First-principles data

orthorhombic Mg2Pd2In (#71)
functional: r2SCAN meta-GGA
energy above hull: 61 meV/atom
cohesive energy: 3.36 eV/atom
states at Fermi level: 0.33 per eV per atom
unenhanced Sommerfeld coefficient: 3.90 mJ/(mol K²)
density: 6.76 g/cm³

BaSrMnSe3 (Pnma)
functional: r2SCAN+rVV10
vibrational entropy (50 K): 35.4 J/(mol K)
vibrational entropy (100 K): 98.4 J/(mol K)
vibrational entropy (200 K): 187.8 J/(mol K)
vibrational entropy (298 K): 244.8 J/(mol K)
vibrational entropy (600 K): 347.4 J/(mol K)
vibrational entropy (1000 K): 423.6 J/(mol K)

monoclinic Sc2Ti4In3C3 (#15)
functional: r2SCAN meta-GGA
energy above hull: 56 meV/atom
cohesive energy: 5.48 eV/atom
states at Fermi level: 0.44 per eV per atom
unenhanced Sommerfeld coefficient: 12.6 mJ/(mol K²)
density: 5.72 g/cm³

delafossite CuGaO2 (R-3m)
functional: PET-OMAD-S (machine-learned potential)
entropy at 298.15 K: 85.76 J/(mol K)
measured: standard entropy = 83.3 J/(mol K) (298 K)

monoclinic AgBiSn2Te4 (#10)
functional: r2SCAN+rVV10
energy above hull: 38 meV/atom
cohesive energy: 3.04 eV/atom
states at Fermi level: 0.12 per eV per atom
unenhanced Sommerfeld coefficient: 2.16 mJ/(mol K²)
density: 7.30 g/cm³
formation energy with spin-orbit coupling: -0.188 eV/atom

cubic NiS (#225)
functional: r2SCAN, quasi-harmonic to first order, at constant pressure, with the electrons' part, if any
heat capacity at constant pressure at 300 K by r2SCAN: 47.2 J/(mol K)
measured: NiS (R3m): heat capacity = 47.1 J/(mol K) (298.15 K, evaluated compilation)

hexagonal Y5Tl3 (#193)
functional: r2SCAN meta-GGA
energy above hull: 10 meV/atom
cohesive energy: 3.82 eV/atom
states at Fermi level: 1.08 per eV per atom
unenhanced Sommerfeld coefficient: 20.32 mJ/(mol K²)
density: 7.49 g/cm³
formation energy with spin-orbit coupling: -0.526 eV/atom

monoclinic ordered YGa1.5Al0.5 (#8)
functional: r2SCAN meta-GGA
energy above hull: 49 meV/atom
cohesive energy: 4.07 eV/atom
states at Fermi level: 0.50 per eV per atom
unenhanced Sommerfeld coefficient: 3.54 mJ/(mol K²)
density: 5.64 g/cm³

rhombohedral Pu2Br4F (#166)
functional: r2SCAN+U
energy above hull: 23 meV/atom
states at Fermi level: 1.36 per eV per atom
unenhanced Sommerfeld coefficient: 22.40 mJ/(mol K²)
density: 6.74 g/cm³
states at Fermi level with spin-orbit coupling: 1.27 per eV per atom

tetragonal In2PBi (#122)
functional: GGA-PBEsol
lowest optical phonon at the zone centre (negative if imaginary): 32.11 cm⁻¹
mean linear thermal expansion coefficient at 300 K: 3.915 10⁻⁶/K
mean Grüneisen parameter at 300 K: 0.447
heat capacity at constant pressure at 300 K: 94.68 J/(mol K)
entropy at 298.15 K: 167.64 J/(mol K)

tetragonal Mg5ZrAg4 (#123)
functional: r2SCAN meta-GGA
energy above hull: 23 meV/atom
cohesive energy: 2.72 eV/atom
states at Fermi level: 0.37 per eV per atom
unenhanced Sommerfeld coefficient: 8.7 mJ/(mol K²)
density: 5.64 g/cm³

orthorhombic BaCa10Mg2 (#69)
functional: r2SCAN meta-GGA
energy above hull: 65 meV/atom
cohesive energy: 1.99 eV/atom
states at Fermi level: 1.15 per eV per atom
unenhanced Sommerfeld coefficient: 35.4 mJ/(mol K²)
density: 1.76 g/cm³